crystal	space group	case	method	remark	result	observed
Cs2TlMoBr6	Fm-3m	-	r²SCAN+U+rVV10	-	calculated band gap 3.0 eV	-
K3TmF6	P21/c	-	r²SCAN	-	volume 18 Å³ per atom	-
Ag4Al	I4/m	-	LDA	-	volume 16 Å³ per atom	-
lithium hafnium chloride (Li2HfCl6)	R-3	-	LDA	without LO-TO splitting	highest zone-center phonon frequency 342 cm⁻¹	-
Zn2PtBr8	C2/m	-	r²SCAN+rVV10 shifted to the HSE06 gap	-	refractive index at 589 nm (at 28° from a) 2.66; refractive index at 589 nm (along b) 2.90; refractive index at 589 nm (at 29° from c) 3.25	-
Sr2Cu2ZnO2S2	I4/mmm	-	r²SCAN	-	highest polar longitudinal frequency 566 cm-1	-
CeFeSiN	P4/nmm	-	r²SCAN	-	resistivity times mean free path along worst axis 48.3 ×10⁻¹⁶ Ω m²; spin polarisation of current 29 %	-
orthorhombic tridymite (SiO2)	C2221	-3% uniaxial strain along [001]	HSE06	-	calculated smallest direct gap 7.479 eV	unstrained SiO2 (P42/mnm): optical gap 8.75 eV (single crystal, 290 K, optical absorption threshold)
2H β-gallium selenide	-	hole-type charge carriers	PBEsol on HSE06 bands+SOC	-	drift mobility at 300 K 110 cm²/(V s); weighted mobility at 300 K 58 cm²/(V s); diffusion coefficient at 300 K 2.8 cm²/s; momentum relaxation time at 300 K 25 fs; acoustic branches share of resistance to nearest 5 percent 5; conductivity mass at 300 K 0.41 m_e	-
Sc3CoAl3Si2	P-62m	-	GGA-PBEsol	-	volume 16 Å³ per atom	-
tin(IV) selenite (Sn(SeO3)2)	P21/c	neutral vacancy on the Se sublattice, Se-rich	r²SCAN	-	formation energy 5.6 eV	-
ScCu3In2O6	P-3m1	-	GGA-PBEsol	-	formation energy -1.6 eV per atom	-
UCo4Sn	F-43m	-	GGA-PBEsol	-	volume 13 Å³ per atom	-
Li4RhPdCd2	P-4m2	-	r²SCAN	-	states at the Fermi level 0.34 per eV per atom	-
K3Dy2ErO6	C2/m	-	r²SCAN	4f levels left out	energy above hull 1 meV/atom; density 6.16 g/cm³	-
ordered PdSe0.5S1.5	Pc	two-dimensional crystal, 3 layers thick	rVV10	-	surface electron affinity 5.0 eV	-